Ac2H2TeS [P-3m1]
functional: DFT (r2SCAN)
average volume per atom: 22.9 Å³ per atom

Cu$_{2}$SiSe$_{2.688}$S$_{0.312}$ [Cc], random substitutional alloy
functional: DFT (r2SCAN)
average volume per atom: 20.3 Å³ per atom

LaAgZn [Pnma]
functional: DFT (r2SCAN)
ε$_{2}$^inter(3 eV): 7.1
ε$_{2}$^inter(5 eV): 4.2

FeNiLi$_{2}$ [P4mm]
functional: DFT (PBEsol)
ρ: 4.172 g/cm^3
⟨d$_{NN}$⟩: 2.463 Å
cell parameter a: 2.507 Å
c-axis length: 8.130 Å
average distance from the Li site to its 12 nearest neighbors: 2.758 Å

AlPSiS [P3m1]
functional: PET-MAD-S 1.6+D3(BJ) (machine-learned potential)
lowest q = 0 optical phonon frequency ν$_{opt}$ (minus sign if imaginary): 102.8 cm^-1
κ$_{l}$,avg (300 K): 43.45 W/m-K
300 K lattice thermal conductivity (LTC) transverse to the c axis: 62.98 W/m-K
lattice thermal conductivity in the c direction at 300 K: 4.410 W/m-K
κ$_{l}$,avg (300 K, no isotope scattering): 44.34 W/m-K

Sr$_{2}$Fe$_{2}$OSe$_{2}$F$_{2}$ [I4/mmm]
functional: DFT (r2SCAN)
largest magnetic moment from the spin density integrated over an atomic sphere: 3.22 μ_B
E(best non-AM order) − E(best AM order): -46 meV per magnetic atom

beta-NaFeO2-type zinc germanium nitride, +2% uniaxial strain along [100], other dimensions held
functional: DFT (PBEsol)
remark: without LO-TO splitting
highest-frequency Γ mode without LO–TO splitting: 746 cm^-1
measured: unstrained ZnGeN2 (Pna21): highest zone-centre phonon 785.9 cm⁻¹ (single crystal, polarized micro-Raman)

cadmium telluride, Ag–Ga defect pair (Ag$_{\mathrm{Cd}}$–Ga$_{\mathrm{Cd}}$)
functional: hybrid DFT (HSE06)
association energy for Fermi level at the valence band maximum (isolated defects minus complex): 0.17 eV
association energy for Fermi level in the middle of the gap (isolated defects minus complex): 0.33 eV
association energy for Fermi level at the conduction band minimum (isolated defects minus complex): 0.33 eV
association energy for neutral pair from neutral constituents (isolated defects minus complex): 1.69 eV